DFT results

C2Ga2NbTi3 in P3m1, No. 156
functional: r2SCAN meta-GGA
3d-projected electron count per Ti site in the occupied bands: 2.8
centroid of the occupied Ti 3d PDOS (EF = 0): -2.31 eV
4d-projected electron count per Nb site in the occupied bands: 4.1
centroid of the occupied Nb 4d PDOS (EF = 0): -2.87 eV
4s-projected electron count per Ga site in the occupied bands: 1.2
centroid of the occupied Ga 4s PDOS (EF = 0): -5.91 eV

C12H22Se2Si2 in P-1, No. 2
functional: HSE06 hybrid DFT
calculated energy band gap: 4.51 eV

As5ScZr4 in Immm, No. 71
functional: r2SCAN meta-GGA
(ρλ)_max (worst transport axis): 18.6 ×10⁻¹⁶ Ω m²

Sr3VN3 in Cmcm, at 300 K
functional: r2SCAN meta-GGA
phononic part of the thermal conductivity for heat flow along the crystallographic a axis: 3.8 W m⁻¹ K⁻¹
κ_lat (b axis): 4.1 W m⁻¹ K⁻¹
κL,c: 4.5 W m⁻¹ K⁻¹

CuV2O6 in P-1
functional: r2SCAN meta-GGA
conduction-band density-of-states effective mass: 6.3 m0
conduction-band effective DOS at room temperature: 4e+20 cm^-3
spacing of the two lowest conduction bands in the spin channel of the CBM: 0.90 eV
spin splitting between the conduction band edges: 0.94 eV
hole mass: 5.1 m0
m*_DOS,h: 6.2 m0

LaOS2Te in P4/nmm, No. 129
functional: r2SCAN meta-GGA
5s-projected electron count per Te site in the occupied bands: 1.9
centroid of the occupied Te 5s PDOS (EF = 0): -11.83 eV
5p-projected electron count per Te site in the occupied bands: 3.1
centroid of the occupied Te 5p PDOS (EF = 0): -3.98 eV
3p-projected electron count per S site in the occupied bands: 4.5
centroid of the occupied S 3p PDOS (EF = 0): -3.09 eV

Au5Ga2Sn2 in C2/m, No. 12, Sn-119 Moessbauer spectrometry
functional: r2SCAN meta-GGA
Sn isomer shift relative to CaSnO3 or SnO2: 2.49 mm/s
tin quadrupole splitting Δ: -0.50 mm/s
Vzz(Sn): 5.61 ×10²¹ V/m²
Sn-site field-gradient asymmetry parameter: 0.72

B4LaTi in P6/mmm, No. 191
functional: r2SCAN meta-GGA
Vzz(La): -29.7 ×10²¹ V/m²
La-site field-gradient asymmetry parameter: 0.00
absolute value of the nuclear quadrupole coupling constant of lanthanum: 148 MHz
highest pure quadrupole resonance frequency of lanthanum: 31.7 MHz
Vzz(Ti): 1.70 ×10²¹ V/m²
Ti-site field-gradient asymmetry parameter: 0.00

cesium tungstate in Pnma, No. 62
functional: r2SCAN meta-GGA
energy above the convex hull: 0.0 meV/atom
cohesive energy (E_coh): 5.33 eV atom⁻¹
volumetric mass density: 5.19 g/cm3
heat of formation with spin-orbit effects included: -2.370 eV atom⁻¹

Bi3LaY2 in P-3m1, No. 164
functional: r2SCAN+rVV10
shear modulus: 34.1 GPa
E-modulus: 85.5 GPa
Poisson ratio: 0.25
volumetric mass density: 7.95 g/cm3
inverse volume compressibility: 57.7 GPa
universal anisotropy index A^U: 1.3

CuRhScSi2 in F222, No. 22
functional: r2SCAN meta-GGA
atomic volume: 14.9 A^3/atom

Ac2Mg6Si3 in P-62m, No. 189
functional: r2SCAN meta-GGA
bandgap calculated with spin–orbit coupling (SOC): 0.00 eV

Sr4PdAg3 in Pmm2
functional: r2SCAN meta-GGA
elastic modulus c11: 47.6 GPa
elastic modulus c12: 26.2 GPa
elastic modulus c13: 21.3 GPa
elastic modulus c22: 54.0 GPa
elastic modulus c23: 25.7 GPa
elastic modulus c33: 49.4 GPa

As4MgSi2Zn in I-4, No. 82
functional: r2SCAN meta-GGA
refractive index n⊥ for polarisation normal to c: 3.135
index of refraction for c-polarized light: 3.171

Ni2TiZn in P4/mmm, No. 123
functional: r2SCAN meta-GGA
Ti–Ni nearest-neighbor distance: 2.53 Å
Ni–Zn nearest-neighbor distance: 2.54 Å

Sr2Zn5Ge in Cmcm
functional: r2SCAN meta-GGA
Vzz(Ge): -5.84 ×10²¹ V/m²
Ge-site field-gradient asymmetry parameter: 0.05
absolute value of the nuclear quadrupole coupling constant of germanium: 27.7 MHz
highest pure quadrupole resonance frequency of germanium: 4.61 MHz

AgBaIn6 in P4/mmm, No. 123
functional: HSE06 hybrid DFT
remark: doubtful: it includes the strain energy of another functional's geometry
ΔHf: -0.31 eV atom⁻¹

Al substituting for Si at the C49-TiSi2(131)/Si(111) interface, 1.3×10¹⁴ per cm²
functional: HSE06 hybrid DFT
remark: an idealized interface; the same calculation in r2SCAN failed its lab check
segregation energy from bulk Si: -1.45 eV
energy change on moving the dopant from bulk C49-TiSi2 to the interface: -0.18 eV
ΔE_part = E(in C49-TiSi2) − E(in Si): -1.27 eV
n-type SBH modulation by the interfacial dopant, relative to the undoped contact: -0.10 eV

AgScTiS4 in Imma
functional: r2SCAN meta-GGA
energy above the convex hull: 0.0 meV/atom
cohesive energy (E_coh): 4.81 eV atom⁻¹
volumetric mass density: 3.78 g/cm3

Ge2Sb4Zr3 in Pmm2, No. 25
functional: r2SCAN meta-GGA
shear modulus: 68 GPa
E-modulus: 166 GPa

GeTe in Pnma
functional: r2SCAN meta-GGA
magnetic moment: 0.00 μ_B/atom

Sr6PbO8 in Fm-3m
functional: r2SCAN meta-GGA
energy above the convex hull: 18 meV/atom
cohesive energy (E_coh): 5.05 eV atom⁻¹
volumetric mass density: 5.38 g/cm3
heat of formation with spin-orbit effects included: -2.613 eV atom⁻¹

InIrZr in P-62m, No. 189
functional: r2SCAN meta-GGA
elastic modulus c11: 256 GPa
elastic modulus c12: 159 GPa
elastic modulus c13: 122 GPa
elastic modulus c33: 178 GPa
elastic modulus c44: 85.8 GPa

Sc3IrAl3Si2 in P-62m, (10-10) surface
functional: DFT (PBEsol)
γ_surf: 1.65 J/m2

AlCoGe in P4/nmm, No. 129, +1% biaxial strain in the (110) plane
functional: r2SCAN meta-GGA
lattice constant a: 3.931 Å
lattice parameter c: 5.535 Å
volumetric mass density: 6.158 g/cm3
avg. NN distance rNN: 2.460 Å
minimum distance from Al to its nearest neighbors: 2.479 Å
longest Al bond length in the first coordination shell: 2.974 Å

YAM (yttrium aluminum monoclinic), oxygen self-interstitial (O_{i}), in the growth that favours it most
functional: r2SCAN with HSE06 band edges
remark: further charges may be stable
E_f(q = +2, EF = E_VBM): 0.27 eV
E_f(q = +1, EF = E_VBM): 0.70 eV
E_f(q = 0, EF = E_VBM): 1.81 eV
E_f(q = -1, EF = E_VBM): 4.13 eV
E_f(q = -2, EF = E_VBM): 6.40 eV

Mn24Ni5(001) in C2, No. 5
functional: RPBE
RPBE E_ads(N2, molecular): -0.31 eV

iridium diphosphide in P2_1/c, No. 14, conduction-band electrons
functional: HSE06 with spin–orbit coupling
thermopower S with 1e+18 carriers/cm³ at room temperature: -482 μV K⁻¹
thermopower S with 1e+19 carriers/cm³ at room temperature: -287 μV K⁻¹
thermopower S with 1e+20 carriers/cm³ at room temperature: -117 μV K⁻¹
thermopower S with 1e+21 carriers/cm³ at room temperature: -33 μV K⁻¹

Nb5Se in Cmmm, No. 65, no spin
functional: r2SCAN meta-GGA
atomic volume: 17.5 A^3/atom

C10H8Br2N2Pd in C2/c, No. 15
functional: r2SCAN+rVV10
H–C nearest-neighbor distance: 1.08 Å
N–C nearest-neighbor distance: 1.34 Å
N–Pd nearest-neighbor distance: 2.04 Å
Pd–Br nearest-neighbor distance: 2.43 Å

Ba2CoO6W in Fm-3m, No. 225
functional: RPBE
remark: in its own antiferromagnetic order
magnetic moment: 0.00 μ_B/atom
lab value: saturation moment per atom = 0.21 μB (in a saturating field, 1.6 K, pulsed-field magnetization)

Cu2NiSiO5 in C2/c
functional: r2SCAN+U
atomic volume: 10.5 A^3/atom